Calculated properties

Within r²SCAN, AgCu4Yb in F-43m, #216 is found to have a one-dimensional r.m.s. amplitude of vibration of ytterbium atoms at 0 K of 0.034 Å, a one-dimensional r.m.s. amplitude of vibration of copper atoms at 0 K of 0.044 Å and a one-dimensional r.m.s. amplitude of vibration of silver atoms at 0 K of 0.042 Å.
Within GW (G₀W₀@HSE06), Ca3YNP2 in Immm is found to have a calculated Eg (direct) of 1.991 eV.
F on the O site in Li3NbO4 in P2/c, #13 (4g site at (0.26, 0.14, 0.02)) was studied in HSE (remark: further charges may be stable), where its (−/+) charge transition level above the VBM equals 4.18 eV and its (−/+) charge transition level below the CBM equals 1.30 eV.
Within r²SCAN, moganite (O2Si) (-1.6% (010) biaxial strain) is found to have an electron band mass of 0.49 mₑ. Experiment gives O2Si (amorphous) an electron mass of 0.5 m_e (film, tunnelling effective mass, thermally grown thin oxide, Fowler-Nordheim tunnelling).
Within r²SCAN, MoNbSi4 in P2, #3 is found to have an elastic modulus c46 of 1.0 GPa.
Co2InMn in P4/mmm, #123 was studied in r²SCAN, where its plasma frequency equals 3.11 eV, its √⟨v_F²⟩ equals 3.06 ×10⁵ m/s, its λ × ρ0 equals 16.8 ×10⁻¹⁶ Ω m², its lowest Drude plasma frequency equals 1.44 eV, its largest principal value of ωp equals 3.67 eV and its product of resistivity and electron mean free path along the most favourable axis equals 12.1 ×10⁻¹⁶ Ω m².
Within r²SCAN, Ho2O6S in C2/c, #15 is found to have an average volume per atom of 11.5 Å^3/atom.
Within r²SCAN, H2MgO8Se2 in P21/c, #14 is found to have an average volume per atom of 12.3 Å^3/atom. Experimentally, it has a volume of 12.22 Å³/atom (diffraction).
MoSi2N4/PbFI bilayer was studied in r²SCAN+rVV10 with HSE06 band edges, where its conduction band lineup (MoSi2N4 measured from PbFI) equals 0.611 eV.
Ba2BiNbO6 in R-3 (+1% biaxial strain in the (0001) plane) was studied in r²SCAN, where its min. optical phonon freq. at Γ (imag. as negative) equals -50.83 cm^-1, its direction-averaged optical dielectric constant equals 5.484, its zero-frequency electronic refractive index (directional average) equals 2.342 and its birefringence (ne − no) equals -0.026.
Hg5S4Te in P3m1, #156 was studied in r²SCAN+rVV10 (remark: without LO-TO splitting), where its top zone-centre optical mode equals 284 cm^-1.
Bi2Pd3S2 in C2/m, #12 was studied in r²SCAN, where its elastic modulus c46 equals 3.1 GPa.
GaGeRhRu in F-43m, #216 was studied in r²SCAN, where its real dielectric function ε1(633 nm) equals 4.4 and its imaginary part of the dielectric constant at a wavelength of 633 nm equals 19.
Sr2Mg4Zn3Ga in P-4m2 was studied in r²SCAN, where its unscreened Drude plasma frequency ħω_p equals 4.90 eV, its unscreened plasma energy (minimum over polarisation directions) equals 3.33 eV, its lowest plasmon energy ħω_pl equals 10.65 eV, its −ε1/ε2 at 633 nm equals 1.5, its solar-weighted absorptance of an optically thick sample equals 26 % and its visible light transmittance of a 10 nm film equals 41 %.
Mg on Hf's site next to Si on Hf's site in HfO2 in Pca21 was studied in HSE (remark: some electrons of Mg_Hf–Si_Hf(-4) may be the host's own; Mg_Hf–Si_Hf(-4) may not be converged), where its Eb (positive means attraction) for (Mg_Hf–Si_Hf)^{4-} formed from Mg_Hf^{2-} + Si_Hf^{2-} equals -0.26 eV.
Within r²SCAN, Ca2GaNi3Si4 in P-4m2, #115 is found to have a PDOS(EF) of calcium 3d orbitals per eV per atom of Ca of 0.28, a PDOS(EF) of nickel 3d orbitals per eV per atom of Ni of 0.42, a PDOS(EF) of gallium 4s orbitals per eV per atom of Ga of 0.017, a PDOS(EF) of gallium 4p orbitals per eV per atom of Ga of 0.15 and a PDOS(EF) of silicon 3p orbitals per eV per atom of Si of 0.34.
La6O12Re in R-3, #148 was studied in r²SCAN, where its hole effective mass in the ab plane equals 9.6 mₑ and its hole mass parallel to the c-axis equals 11 mₑ.
N on the Se site paired with Nb on the W site in 2H-Se2W was studied in HSE, where its Eb (positive means attraction) for p-type limit, EF = Ev equals 0.35 eV, its Eb (positive means attraction) for EF = Ev + Eg/2 equals -0.38 eV, its Eb (positive means attraction) for n-type limit, EF = Ec equals -0.50 eV and its Eb (positive means attraction) for neutral defects equals 0.35 eV.
Within r²SCAN+rVV10, Sb2SrZn in I4/mmm, #139 is found to have an absorption cross section per particle volume (C_abs/V) for a small sphere immersed in water, 400 to 700 nm of 8.3 μm²/μm³ and an absorption cross section per particle volume (C_abs/V) for a small sphere immersed in water, 700 to 1350 nm of 11 μm²/μm³.
Ag2F7Sr2 in C2/m, #12 was studied in r²SCAN, where its EFG Vzz (Ag) equals 8.20 ×10²¹ V/m², its electric field gradient asymmetry η at the silver nucleus equals 0.05, its EFG Vzz (Sr) equals 4.90 ×10²¹ V/m², its electric field gradient asymmetry η at the strontium nucleus equals 0.60, its Sr quadrupolar coupling constant CQ (absolute value) equals 36.2 MHz and its position of the highest-frequency peak in the strontium NQR spectrum equals 5.85 MHz.
C5H5Br2N3 in Pbcn was studied in r²SCAN+rVV10, where its convex hull distance ΔE_hull equals 231 meV/atom, its E_coh per atom equals 4.58 eV per atom and its ρ equals 2.56 g/cm3.
AlAsGaSb in Pmc21, #26 (-0.5% (100) biaxial strain) was studied in PET-MAD-S 1.6+D3(BJ) (machine-learned potential), where its E(ε) − E(0) equals 0.493 meV/atom and its average in-plane stress (tensile positive) equals -0.636 GPa.
Within r²SCAN+rVV10 with HSE06 band edges, the tetragonal Ti5Te4(110)/cubic NaH(100) interface (remark: this method failed a lab check: a barrier's change between two metals on one substrate) is found to have a Schottky barrier Φn of 2.33 eV and a Schottky barrier Φp of 2.57 eV.
Within SevenNet-0 (machine-learned potential), a neutral H interstitial in Ti2Te in I4/mmm (27-atom cell, Ti-rich) is found to have a formation enthalpy of -0.84 eV.
O interstitial migration in diamond-cubic Ge (neutral) was studied in r²SCAN (remark: At the highest saddle the closed shell isn't the lowest electronic state), where its three-dimensional migration energy equals 2.07 eV.
La3MgSn12 in P4/mmm was studied in r²SCAN, where its g(EF) equals 0.54 per eV per atom.
Au10LaPd2 in Fmmm, #69 was studied in r²SCAN, where its ρ × λ (worst axis) equals 26.0 ×10⁻¹⁶ Ω m².
Within r²SCAN, O12Ti3Y4 in P-1, #2 is found to have a K/G of 2.33, a longitudinal elastic wave velocity (vl) of 6.79 km/s, a shear-wave speed cs of 3.55 km/s, a mean sound speed of 3.97 km/s, a Debye temperature of 507 K and a minimum lattice contribution to the thermal conductivity of 1.4 W/(m K).
Within HSE, Au4Hf3Ti in Fmm2, #42 (remark: doubtful: the cell and its end members may not have kept one structure) is found to have a TiAu–HfAu mixing energy (Pmma endmembers as reference) of -72.52 meV/atom.
BiS3Sc in R3c, #161 was studied in r²SCAN shifted to the HSE06 gap, where its calculated absorption onset relative to the band gap equals 0.04 eV, its lowest photon energy with direct absorption coefficient α_dir ≥ 10 μm⁻¹ equals 2.94 eV, its α_dir(589 nm) equals 0.00 per μm and its limiting efficiency of a 0.5-micrometre-thick solar cell based on the direct absorption spectrum equals 12.7 %.
AlSbY2 in Amm2, #38 was studied in r²SCAN+rVV10, where its elastic modulus c11 equals 132 GPa, its elastic modulus c12 equals 64.6 GPa, its elastic modulus c13 equals 24.8 GPa, its elastic modulus c22 equals 120 GPa, its elastic modulus c23 equals 36.2 GPa and its elastic modulus c33 equals 165 GPa.
Within r²SCAN+U, MnVO4·H2O in C2/c is found to have an average partial charge on manganese by Bader partitioning of 1.91 e, an average partial charge on vanadium by Bader partitioning of 2.32 e, an average partial charge on oxygen by Bader partitioning of -1.10 e and an average partial charge on hydrogen by Bader partitioning of 0.64 e.